Computed values

[DFT (r2SCAN)] NbNiP8 [P-31c]: quadrupole coupling size (Ni) = 0.927 MHz, highest NQR line (Ni) = 0.463 MHz
[DFT (r2SCAN)] SrYAu2 [P4/mmm]: width of hyperbolic range = 0.00 eV, mean interband ε2 from 800 to 2500 nm = 23
[DFT (r2SCAN)] NbO2F [Cc]: highest polar longitudinal frequency = 1030 cm-1
[DFT (r2SCAN)] Ba3SrAl8 [Pmm2]: net magnetic moment = 0.00 μB/atom
[Boltzmann equation in the hybrid HSE06, with Cu's mass set to 114.8] chalcopyrite CuInS2 [I-42d], temperature: 300, mass of: Cu, mass: 114.8: share of the lattice thermal conductivity that is tunnelling between modes at 300 K by the Boltzmann equation in HSE06, with one element's mass changed = 2.15 %, share of the heat-carrying phonons' scattering that is by four-phonon collisions at 300 K by the Boltzmann equation in HSE06, with one element's mass changed = 17.6 %, free path beyond which half of the heat is carried at 300 K by the Boltzmann equation in HSE06, with one element's mass changed = 146.7 nm, lattice thermal conductivity along a at 300 K by the Boltzmann equation in HSE06, with one element's mass changed = 4.63 W/(m K), lattice thermal conductivity along b at 300 K by the Boltzmann equation in HSE06, with one element's mass changed = 4.63 W/(m K), lattice thermal conductivity along c at 300 K by the Boltzmann equation in HSE06, with one element's mass changed = 5.13 W/(m K)
[DFT (r2SCAN)] CoNi6Sn [P-6m2]: resistivity times mean free path along worst axis = 12.4 ×10⁻¹⁶ Ω m², spin polarisation of current = 73 %
[r²SCAN+rVV10] P63/mmc Os (0001) with a P6222 TaGe2 (0001) overlayer: work of separation = 4.92 J/m², shortest distance across = 2.62 Å, contact potential = -1.12 eV
[DFT (r2SCAN)] ZrCrB [P4/nmm] (remark: With all its spins parallel, the crystal lies 0.13 meV per spin above this order in r2SCAN, which is far less than in the model. So its spins don't follow the model, and none of these values can be relied on): Neel temperature = 31 K, mean field temperature = 56 K, Curie Weiss temperature = -77 K
[DFT (r2SCAN)] Sc2TiAgN [P4/mmm]: elastic constant (C11) = 230 GPa, elastic constant (C12) = 51.7 GPa, elastic constant (C13) = 76.8 GPa, elastic constant (C33) = 274 GPa, elastic constant (C44) = 79.6 GPa, elastic constant (C66) = 86.4 GPa
[DFT (r2SCAN)] Li4AlOsO6 [C2]: nearest neighbours (Al–O) = 1.91 Å, nearest neighbours (Os–O) = 1.96 Å, nearest neighbours (Li–O) = 2.03 Å
[DFT (r2SCAN)] BaSWO6 [P3]: lowest optical phonon at the zone centre (negative if imaginary) = 42.31 cm⁻¹, mean electronic relative permittivity = 3.228, long-wavelength refractive index (mean over directions) = 1.797, birefringence (extraordinary less ordinary index) = -0.240
[DFT (r2SCAN)] W4Nb7Mo [I4/mmm]: theoretical band gap = 0.00 eV
[DFT (r2SCAN)] I [I4/mmm], at 6 GPa: density of states within about 0.2 eV of the Fermi level = 0.427 states/eV per atom, mean Fermi velocity = 13.83 10⁵ m/s
[r²SCAN+rVV10] a-Al0.63Zr0.37O1.685 (remark: a learned potential made the glass): electronic dielectric constant = 3.61, static dielectric constant = 14.0
[DFT (r2SCAN)] Fe15Co [Pm-3m]: volume = 11.6 Å³/atom
[r²SCAN+D4] Bi12TiO20 [I23]: isotropic shear modulus = 34.2 GPa, isotropic Young's modulus = 87.2 GPa, isotropic Poisson's ratio = 0.276, elastic constant C11 = 134 GPa, elastic constant C12 = 30.2 GPa, elastic constant C13 = 30.2 GPa; vs experiment: C11 112 GPa (295 K, piezoelectric resonance), C12 28 GPa (295 K)
[DFT (r2SCAN)] NaBaP3O9·3H2O [P-1]: electron density of states mass = 0.53 m_e, effective density of conduction states at 300 K = 9.8e+18 per cm³, distance to the next conduction band = 1.64 eV, hole mass = 29 m_e, hole density of states mass = 13 m_e, effective density of valence states at 300 K = 1.1e+21 per cm³
[r²SCAN+rVV10] PF5 [P63/mmc]: shear modulus = 7.6 GPa, Young's modulus = 19.4 GPa, Poisson ratio = 0.28, density = 2.80 g/cm³, hydrostatic bulk modulus = 15.0 GPa, universal anisotropy index = 2.0
[r²SCAN+rVV10 with HSE06 band edges] film of I4/mmm Ca4Bi2O (001) on I4/mmm Ba4As2O (001): valence offset (film less substrate) = 1.78 eV, conduction offset (film less substrate) = 1.57 eV
[DFT (r2SCAN)] HfZr2IrCu2Al3 [Amm2]: electrons per atom (filled shells, Cu 3d) = 9.6, band centre from the Fermi level (filled shells, Cu 3d) = -3.49 eV, electrons per atom (filled shells, Al 3p) = 2.5, band centre from the Fermi level (filled shells, Al 3p) = -2.98 eV
[hybrid DFT (HSE06)] CePt4In [F-43m], -2% biaxial strain in the (001) plane: theoretical band gap = 0.00 eV; vs experiment: unstrained CePt4In (cubic, F-43m): band gap 0 eV (a metal, no gap)
[DFT (r2SCAN)] La4PSbBi2 [P2/m]: formation energy = -1.46 eV/atom
[DD-RSH-CAM] IrAsSe [P213]: theoretical band gap = 2.11 eV
[TM] Sc4RuCo2Zn [R-3m] (remark: doubtful: it includes the strain energy of another functional's geometry): formation energy = -0.35 eV/atom